Calculated properties

- dolomite-type BaTiB2O6 (space group R-3): r2SCAN maximum phonon frequency ω_max at the Gamma point (no NAC) 1233 cm⁻¹, position of the strongest Raman peak between 120 and 400 cm⁻¹ 376 cm⁻¹, scattering efficiency S of the strongest band at Raman shifts from 120 to 400 cm⁻¹ 200.1 10⁻⁹ per cm and steradian, differential Raman cross-section per unit volume summed over all non-LO lines between 120 and 400 cm⁻¹ 391.2 10⁻⁹ per cm and steradian, area of the most intense Raman band in the 120–400 cm⁻¹ range as a percentage of the full-spectrum area 27 %
- ScBr3 (space group P63/mcm): r2SCAN+rVV10 maximum phonon frequency ω_max at the Gamma point (no NAC) 359 cm⁻¹, position of the strongest Raman peak between 120 and 400 cm⁻¹ 191 cm⁻¹, scattering efficiency S of the strongest band at Raman shifts from 120 to 400 cm⁻¹ 382.0 10⁻⁹ per cm and steradian, differential Raman cross-section per unit volume summed over all non-LO lines between 120 and 400 cm⁻¹ 537.7 10⁻⁹ per cm and steradian, area of the most intense Raman band in the 120–400 cm⁻¹ range as a percentage of the full-spectrum area 54 %
- K2SbO5P (space group P4/nmm): r2SCAN maximum phonon frequency ω_max at the Gamma point (no NAC) 1038 cm⁻¹
- RhAgCs2F6 (space group Fm-3m): r2SCAN+rVV10 maximum phonon frequency ω_max at the Gamma point (no NAC) 498 cm⁻¹, wavenumber of the most intense Raman band 498 cm⁻¹, Raman efficiency of the most intense line above 50 cm⁻¹ 3402.9 10⁻⁹ per cm and steradian, total Raman scattering efficiency above 50 cm⁻¹ (excluding LO modes) 4673.3 10⁻⁹ per cm and steradian, strongest-peak-to-total Raman area ratio A_peak/A_total 73 %
- Co2BeO4 (space group Fd-3m): r2SCAN+U maximum phonon frequency ω_max at the Gamma point (no NAC) 719 cm⁻¹, ν (strongest IR line) 633 cm⁻¹, relative contribution of the strongest band to the total infrared intensity 58 %, I_IR of the most intense line 2545 km/mol per formula unit, ΣI_IR/V (all modes) 78.19 km/mol per Å³
- SnMgLi2 (space group Fm-3m): r2SCAN maximum phonon frequency ω_max at the Gamma point (no NAC) 344 cm⁻¹, lowest optic-mode frequency ω_opt,min 139 cm⁻¹, phonon ω_rms 248 cm⁻¹
- NiLaBN (space group P4/nmm): r2SCAN maximum phonon frequency ω_max at the Gamma point (no NAC) 988 cm⁻¹, lowest optic-mode frequency ω_opt,min 119 cm⁻¹, phonon ω_rms 393 cm⁻¹
- KOCN (space group P-3m1): r2SCAN maximum phonon frequency ω_max at the Gamma point (no NAC) 2302 cm⁻¹, position of the strongest Raman peak between 120 and 400 cm⁻¹ 129 cm⁻¹, scattering efficiency S of the strongest band at Raman shifts from 120 to 400 cm⁻¹ 203.7 10⁻⁹ per cm and steradian, differential Raman cross-section per unit volume summed over all non-LO lines between 120 and 400 cm⁻¹ 203.9 10⁻⁹ per cm and steradian, area of the most intense Raman band in the 120–400 cm⁻¹ range as a percentage of the full-spectrum area 72 %
- ZrPO3N (space group Ima2): r2SCAN+rVV10 maximum phonon frequency ω_max at the Gamma point (no NAC) 1132 cm⁻¹, position of the strongest Raman peak between 120 and 400 cm⁻¹ 336 cm⁻¹, scattering efficiency S of the strongest band at Raman shifts from 120 to 400 cm⁻¹ 60.2 10⁻⁹ per cm and steradian, differential Raman cross-section per unit volume summed over all non-LO lines between 120 and 400 cm⁻¹ 218.2 10⁻⁹ per cm and steradian, area of the most intense Raman band in the 120–400 cm⁻¹ range as a percentage of the full-spectrum area 9 %
- IrZrH6 (space group F-43m): r2SCAN maximum phonon frequency ω_max at the Gamma point (no NAC) 1894 cm⁻¹, lowest optic-mode frequency ω_opt,min 129 cm⁻¹, in-phase vibration frequency of H and its periodic replicas 1131 cm⁻¹
- CsSrCl3 (space group Cmcm): r2SCAN+rVV10 maximum phonon frequency ω_max at the Gamma point (no NAC) 235 cm⁻¹, wavenumber of the most intense Raman band 96 cm⁻¹, Raman efficiency of the most intense line above 50 cm⁻¹ 20.7 10⁻⁹ per cm and steradian, total Raman scattering efficiency above 50 cm⁻¹ (excluding LO modes) 61.7 10⁻⁹ per cm and steradian, area fraction of the most intense Raman band among all bands above 50 cm⁻¹ (excluding longitudinal modes) 34 %
- LuSBr (space group Pmmn): r2SCAN maximum phonon frequency ω_max at the Gamma point (no NAC) 325 cm⁻¹, position of the strongest Raman peak between 120 and 400 cm⁻¹ 232 cm⁻¹, scattering efficiency S of the strongest band at Raman shifts from 120 to 400 cm⁻¹ 152.3 10⁻⁹ per cm and steradian, differential Raman cross-section per unit volume summed over all non-LO lines between 120 and 400 cm⁻¹ 296.6 10⁻⁹ per cm and steradian, area of the most intense Raman band in the 120–400 cm⁻¹ range as a percentage of the full-spectrum area 27 %
- Li2MoO6Te (space group R3): r2SCAN+rVV10 maximum phonon frequency ω_max at the Gamma point (no NAC) 887 cm⁻¹, scattering efficiency S of the strongest band at Raman shifts from 120 to 400 cm⁻¹ 930.1 10⁻⁹ per cm and steradian, differential Raman cross-section per unit volume summed over all non-LO lines between 120 and 400 cm⁻¹ 2925.1 10⁻⁹ per cm and steradian, area of the most intense Raman band in the 120–400 cm⁻¹ range as a percentage of the full-spectrum area 15 %
- Ga2SrSe4 (space group P4/nbm): r2SCAN maximum phonon frequency ω_max at the Gamma point (no NAC) 291 cm⁻¹, ν (strongest IR line) 217 cm⁻¹, relative contribution of the strongest band to the total infrared intensity 45 %, I_IR of the most intense line 637 km/mol per formula unit, ΣI_IR/V (all modes) 7.40 km/mol per Å³
- rutile MgF2 (space group P42/mnm): r2SCAN+rVV10 maximum phonon frequency ω_max at the Gamma point (no NAC) 524 cm⁻¹, position of the strongest Raman peak between 120 and 400 cm⁻¹ 303 cm⁻¹, scattering efficiency S of the strongest band at Raman shifts from 120 to 400 cm⁻¹ 0.2 10⁻⁹ per cm and steradian, differential Raman cross-section per unit volume summed over all non-LO lines between 120 and 400 cm⁻¹ 0.2 10⁻⁹ per cm and steradian, area of the most intense Raman band in the 120–400 cm⁻¹ range as a percentage of the full-spectrum area 27 %; vs experiment: highest zone-centre phonon 515 cm⁻¹ (polarized Raman scattering at room temperature)
- PtK3H6 (space group P-3m1): r2SCAN maximum phonon frequency ω_max at the Gamma point (no NAC) 2071 cm⁻¹, lowest optic-mode frequency ω_opt,min 31 cm⁻¹, in-phase vibration frequency of H and its periodic replicas 1261 cm⁻¹
- Al2MgS4 (space group I-4): r2SCAN+rVV10 maximum phonon frequency ω_max at the Gamma point (no NAC) 451 cm⁻¹, position of the strongest Raman peak between 120 and 400 cm⁻¹ 216 cm⁻¹, scattering efficiency S of the strongest band at Raman shifts from 120 to 400 cm⁻¹ 449.0 10⁻⁹ per cm and steradian, differential Raman cross-section per unit volume summed over all non-LO lines between 120 and 400 cm⁻¹ 608.4 10⁻⁹ per cm and steradian, area of the most intense Raman band in the 120–400 cm⁻¹ range as a percentage of the full-spectrum area 71 %
- SrHgF4 (space group C2/c): r2SCAN maximum phonon frequency ω_max at the Gamma point (no NAC) 389 cm⁻¹, position of the strongest Raman peak between 120 and 400 cm⁻¹ 123 cm⁻¹, scattering efficiency S of the strongest band at Raman shifts from 120 to 400 cm⁻¹ 79.3 10⁻⁹ per cm and steradian, differential Raman cross-section per unit volume summed over all non-LO lines between 120 and 400 cm⁻¹ 205.5 10⁻⁹ per cm and steradian, area of the most intense Raman band in the 120–400 cm⁻¹ range as a percentage of the full-spectrum area 24 %
- tetragonal LaOCl (space group P4/nmm): r2SCAN maximum phonon frequency ω_max at the Gamma point (no NAC) 464 cm⁻¹, position of the strongest Raman peak between 120 and 400 cm⁻¹ 318 cm⁻¹, scattering efficiency S of the strongest band at Raman shifts from 120 to 400 cm⁻¹ 145.1 10⁻⁹ per cm and steradian, differential Raman cross-section per unit volume summed over all non-LO lines between 120 and 400 cm⁻¹ 259.0 10⁻⁹ per cm and steradian, area of the most intense Raman band in the 120–400 cm⁻¹ range as a percentage of the full-spectrum area 33 %
- LiFe2P2 (space group I4/mmm): r2SCAN maximum phonon frequency ω_max at the Gamma point (no NAC) 411 cm⁻¹, lowest optic-mode frequency ω_opt,min 239 cm⁻¹, phonon ω_rms 300 cm⁻¹
- NaNiH3 (space group Pm-3m): r2SCAN maximum phonon frequency ω_max at the Gamma point (no NAC) 1376 cm⁻¹, lowest optic-mode frequency ω_opt,min 224 cm⁻¹, in-phase vibration frequency of H and its periodic replicas 1080 cm⁻¹
- ScAlBr6 (space group R3): r2SCAN+rVV10 maximum phonon frequency ω_max at the Gamma point (no NAC) 333 cm⁻¹, position of the strongest Raman peak between 120 and 400 cm⁻¹ 174 cm⁻¹, scattering efficiency S of the strongest band at Raman shifts from 120 to 400 cm⁻¹ 286.4 10⁻⁹ per cm and steradian, differential Raman cross-section per unit volume summed over all non-LO lines between 120 and 400 cm⁻¹ 483.9 10⁻⁹ per cm and steradian, area of the most intense Raman band in the 120–400 cm⁻¹ range as a percentage of the full-spectrum area 45 %
- NaB6 (space group Pm-3m): r2SCAN maximum phonon frequency ω_max at the Gamma point (no NAC) 1316 cm⁻¹, lowest optic-mode frequency ω_opt,min 140 cm⁻¹, phonon ω_rms 666 cm⁻¹
- Sn2Ag2Sr (space group I4/mmm): r2SCAN maximum phonon frequency ω_max at the Gamma point (no NAC) 169 cm⁻¹, lowest optic-mode frequency ω_opt,min 14 cm⁻¹, in-phase vibration frequency of Sr and its periodic replicas 87 cm⁻¹
- SrLiH2I (space group P4mm): r2SCAN maximum phonon frequency ω_max at the Gamma point (no NAC) 977 cm⁻¹, ν (strongest IR line) 559 cm⁻¹, relative contribution of the strongest band to the total infrared intensity 48 %, I_IR of the most intense line 2889 km/mol per formula unit, ΣI_IR/V (all modes) 54.67 km/mol per Å³
- β-SnF2: r2SCAN maximum phonon frequency ω_max at the Gamma point (no NAC) 454 cm⁻¹, position of the strongest Raman peak between 120 and 400 cm⁻¹ 371 cm⁻¹, scattering efficiency S of the strongest band at Raman shifts from 120 to 400 cm⁻¹ 93.8 10⁻⁹ per cm and steradian, differential Raman cross-section per unit volume summed over all non-LO lines between 120 and 400 cm⁻¹ 139.5 10⁻⁹ per cm and steradian, area of the most intense Raman band in the 120–400 cm⁻¹ range as a percentage of the full-spectrum area 28 %
- CH5B5 (space group P-1): r2SCAN+rVV10 maximum phonon frequency ω_max at the Gamma point (no NAC) 2740 cm⁻¹, position of the strongest Raman peak between 700 and 1400 cm⁻¹ 727 cm⁻¹, scattering efficiency S of the strongest band at Raman shifts from 700 to 1400 cm⁻¹ 156.2 10⁻⁹ per cm and steradian, differential Raman cross-section per unit volume summed over all non-LO lines between 700 and 1400 cm⁻¹ 473.2 10⁻⁹ per cm and steradian, area of the most intense Raman band in the 700–1400 cm⁻¹ range as a percentage of the full-spectrum area 15 %
- Sn3Mg5Sr (space group Cmcm): r2SCAN maximum phonon frequency ω_max at the Gamma point (no NAC) 309 cm⁻¹, lowest optic-mode frequency ω_opt,min 50 cm⁻¹, in-phase vibration frequency of Sr and its periodic replicas 77 cm⁻¹
- BiSF (space group Pnma): r2SCAN+rVV10 maximum phonon frequency ω_max at the Gamma point (no NAC) 316 cm⁻¹
- LaCaH5 (space group I41md): r2SCAN maximum phonon frequency ω_max at the Gamma point (no NAC) 1210 cm⁻¹, ν (strongest IR line) 702 cm⁻¹, relative contribution of the strongest band to the total infrared intensity 32 %, I_IR of the most intense line 6206 km/mol per formula unit, ΣI_IR/V (all modes) 231.26 km/mol per Å³
- PdCs2H4 (space group I4/mmm): r2SCAN maximum phonon frequency ω_max at the Gamma point (no NAC) 1862 cm⁻¹, ν (strongest IR line) 1493 cm⁻¹, relative contribution of the strongest band to the total infrared intensity 87 %, I_IR of the most intense line 3510 km/mol per formula unit, ΣI_IR/V (all modes) 23.22 km/mol per Å³
- SnPb5Y2 (space group Pmmm): r2SCAN maximum phonon frequency ω_max at the Gamma point (no NAC) 133 cm⁻¹, lowest optic-mode frequency ω_opt,min 35 cm⁻¹, in-phase vibration frequency of Y and its periodic replicas 98 cm⁻¹